Crystal; Symmetry; Case; Functional; Result; measured
orthorhombic MoCrAs2; Imm2, No. 44; -; r²SCAN; "convex hull distance ΔE_hull 146 meV per atom; E_coh per atom 3.93 eV/atom; density of states at the Fermi energy 0.33 per eV per atom; band-structure Sommerfeld coefficient γ_band 3.16 mJ/(mol K²); theoretical density 7.81 g/cc"; -
monoclinic La4Pt3Cu; Pm, No. 6; -; r²SCAN; "convex hull distance ΔE_hull 3 meV per atom; E_coh per atom 5.59 eV/atom; density of states at the Fermi energy 0.82 per eV per atom; band-structure Sommerfeld coefficient γ_band 15.52 mJ/(mol K²); theoretical density 9.90 g/cc; energy of formation including the spin-orbit interaction -0.980 eV/atom"; -
tetragonal MoPd6Au; P4/mmm, No. 123; -; r²SCAN; "convex hull distance ΔE_hull 0.0 meV per atom; E_coh per atom 4.31 eV/atom; density of states at the Fermi energy 0.48 per eV per atom; band-structure Sommerfeld coefficient γ_band 9.12 mJ/(mol K²); theoretical density 12.72 g/cc; energy of formation including the spin-orbit interaction -0.103 eV/atom"; -
15R-SiC; -; -; r²SCAN; "average atomic volume at room temperature 10.42 Å^3/atom; density at room temperature 3.19 g/cc; static-lattice bulk modulus 228 GPa; K(T = 0 K) 222 GPa; K(T = 300 K) 221 GPa; constant-pressure heat capacity at room temperature 26.8 J/(mol K)"; "density 3.21 g/cm³ (15R), bulk modulus 224 GPa (15R, XRD); SiC (P3m1): volume 10.35 Å³/atom (diffraction); SiC (phase not stated): heat capacity 27 J/(mol K) (293 K, high purity)"
tetragonal CaGdPt2; P4/mmm, No. 123; -; r²SCAN; "convex hull distance ΔE_hull 33 meV per atom; E_coh per atom 5.47 eV/atom; density of states at the Fermi energy 0.38 per eV per atom; band-structure Sommerfeld coefficient γ_band 3.60 mJ/(mol K²); theoretical density 11.36 g/cc; energy of formation including the spin-orbit interaction -1.052 eV/atom"; -
tetragonal La2Rh4Sb3Te; P-4m2, No. 115; -; r²SCAN; "convex hull distance ΔE_hull 83 meV per atom; E_coh per atom 4.87 eV/atom; density of states at the Fermi energy 0.66 per eV per atom; band-structure Sommerfeld coefficient γ_band 15.6 mJ/(mol K²); theoretical density 8.93 g/cc; energy of formation including the spin-orbit interaction -0.910 eV/atom"; -
MgNbN2; I41/amd; -; r²SCAN; "convex hull distance ΔE_hull 63 meV per atom; E_coh per atom 5.68 eV/atom; density of states at the Fermi energy 0.22 per eV per atom; band-structure Sommerfeld coefficient γ_band 2.08 mJ/(mol K²); theoretical density 5.89 g/cc"; -
rhombohedral ScPd2Ga4; R-3m, No. 166; ε_[11-20] = +1%, uniaxial; PBEsol+DMFT; electronic specific heat coefficient Cel/T 5.985 mJ/(mol K²); -